Calculated properties

## alpha-InCl
optB86b-vdW results
E$_{form}$: -0.98 eV atom⁻¹
expt.: formation enthalpy = -44.5 kcal/mol, or -0.965 eV/atom (298 K)

## TbCuSb2 [P4/nmm]
MACE-MPA-0 (machine-learned potential) results
mean atomic volume: 23.1 A^3/atom
expt.: volume = 22.33 Å³/atom (diffraction)

## triclinic InBrCl$_{2}$ [P$\bar{1}$]
HSE06 results
computed band gap E$_{g}$: 4.36 eV

## orthorhombic Ti$_{5}$Pd [Cmmm]
PBEsol results
D(E) averaged from about 0.4 eV below to about 0.4 eV above E$_{F}$: 1.443 states/eV per atom

## rhombohedral ordered In$_{0.6}$Ga$_{0.2}$Al$_{0.2}$As [R3m]
PBEsol results
stiffness matrix element C44: 27.05 GPa
ν (Hill average): 0.285
empirical-model Hv: 4.562 GPa
polycrystalline longitudinal elastic wave velocity v$_{l}$: 4.387 km/s
S-wave velocity of the polycrystalline material: 2.406 km/s
elastic Debye temperature θ$_{D}$: 269.7 K

## triclinic BaCu$_{2}$P$_{2}$Se$_{6}$ [P$\bar{1}$]
HSE06 results
computed band gap E$_{g}$: 2.00 eV

## monoclinic AuAsO$_{3}$ [C2/m], holes
r2SCAN + spin-orbit coupling results
remark: The undoped crystal's own electrons and holes change the coefficient by 10 μV/K or more up to 10²⁰ per cm³ at 300 K, up to 10²⁰ at 600 K and up to 10²¹ at 900 K, and the second set's often at heavier doping and lower temperature too. Those values, of which some even have their sign reversed, hang on the overlap, and on giving electrons and holes the same relaxation time. r2SCAN can close a real gap. HSE06 gives these bands a gap of 0.30 eV
thermoelectric power at 300 K and a carrier density of 1e+18 cm⁻³: 1 uV/K
thermoelectric power at 300 K and a carrier density of 1e+19 cm⁻³: 14 uV/K
thermoelectric power at 300 K and a carrier density of 1e+20 cm⁻³: 85 uV/K
thermoelectric power at 300 K and a carrier density of 1e+21 cm⁻³: 26 uV/K

## tetragonal ordered Rb$_{0.5}$Na$_{0.5}$MgP [P4mm], Va$_{P}$ (q = 0) (site 1 of 2), 24-atom host supercell
LDA results
computed energy of the lowest unoccupied state relative to the highest occupied state: 0.000 eV

## hexagonal NbAs [P$\bar{6}$m2]
r2SCAN results
wavenumber shift per unit pressure of the highest-lying mode: 2.0 cm-1/GPa
Grueneisen coefficient of the highest-lying vibrational mode: 1.26
smallest Gruneisen parameter of phonon modes at 50 cm-1 and above: 1.26
bulk modulus: 163 GPa
expt.: NbAs (tetragonal, I41md): bulk modulus = 179.6 GPa (powder, 300 K, high-pressure XRD)

## zircon-type HfSiO$_{4}$, B$_{O}$
r2SCAN with HSE06 band edges results
remark: further charges may be stable
number of unpaired spins in charge state +3: 0.00
number of unpaired spins in charge state +1: 0.00
number of unpaired spins in charge state 0: 1
number of unpaired spins in charge state -1: 2
number of unpaired spins in charge state -2: 1
number of unpaired spins in charge state -3: 0.00

## hexagonal Ca$_{3}$ZnAl$_{3}$Cd$_{2}$ [P$\bar{6}$2m]
PBEsol results
softest optical mode frequency at q = 0 (negative if unstable): 76.30 cm-1
phonon resistivity ρ$_{ph}$ perpendicular to c at T = 300 K: 20.85 μΩ-cm
c-axis resistivity due to electron-phonon scattering at 300 K: 16.54 μΩ-cm
λ: 0.299
conduction-electron mean free path at 300 K: 9.277 nm

## LaYRh4Ge4 [P4/mmm]
r2SCAN results
remark: metallic, and in good metals electrons carry most of the heat
ratio of bulk modulus to shear modulus: 1.93
speed of sound (longitudinal): 5.11 km/s
transverse sound velocity: 2.83 km/s
average sound velocity: 3.15 km/s
Debye temperature: 358 K
κ$_{min}$: 0.87 W/mK

## tetragonal ScNiC$_{2}$ [P4/nmm]
r2SCAN results
C$_{11}$: 323 GPa
C$_{12}$: 149 GPa
C$_{13}$: 102 GPa
C$_{33}$: 423 GPa
C$_{44}$: 70.5 GPa
C$_{66}$: 152 GPa

## tetragonal Rh$_{6}$PdPt [P4/mmm]
r2SCAN results
electronic DOS at the Fermi energy: 1.61 per eV per atom

## C12H12Br2MnN4O2 [C2/c]
r2SCAN+rVV10 results
E above hull: 320 meV/atom
cohesive energy: 4.76 eV atom⁻¹
theoretical density: 2.11 g/cm3

## NiTi2S4 [Fd-3m]
r2SCAN results
E$_{form}$: -1.34 eV atom⁻¹